Computed values

At the r²SCAN level, KNa4InO4 (space group P-42m) shows an E_form of -1.37 eV/atom.

At the r2SCAN+rVV10 level, Mg2WTe2Cl4 (space group P3m1) shows an E_form of -1.50 eV/atom.

According to PBEsol, hexagonal diamond Si (at 2 GPa) has a B0 of 102 GPa. As measured, Si (diamond, Fd-3m) at ambient pressure has a bulk modulus of 99 GPa.

According to r²SCAN, Mg₂B₃C (space group P6̄m2) has an E_form of -0.10 eV/atom.

At the PET-OMAD-S (machine-learned potential) level, TaAg₃ (space group Pm3̄m) shows a softest optical mode frequency at q = 0 (negative if unstable) of 89.61 cm⁻¹.

At the r²SCAN level, BaInGe (space group P6₃/mmc) shows an E_form of -0.62 eV/atom.

According to r²SCAN, ScTiAs₂ (space group R3̄m) has a ρ_calc of 5.36 g cm⁻³, an energy above the convex hull of competing phases of 52 meV per atom, a cohesive energy per atom of 4.89 eV/atom and a DOS at the Fermi level of 0.48 per eV per atom.

At the r2SCAN+rVV10 level, Lu₂MgSe₄ (space group Imma) shows a net magnetic moment μ of 0.00 μ_B/atom.

According to r²SCAN, LaScSb (space group I4/mmm) (remark: doubtful: it includes the strain energy of another functional's geometry) has an E_form of -1.01 eV/atom.

According to r2SCAN+D4, CuNbCl₆ (space group P1) has a ρ_calc of 3.20 g cm⁻³ and an energy above the convex hull of competing phases of -9 meV per atom.

According to HSE06, SnI₂O₆F₂ (space group P2₁) has a theoretical smallest valence-to-conduction band separation at the same k-point of 5.07 eV. Measurements on SnI2O6F2 (P21) find a band gap of 4.08 eV.

According to r2SCAN+rVV10, CsBaAs (space group P4/nmm) has a net magnetic moment μ of 0.00 μ_B/atom.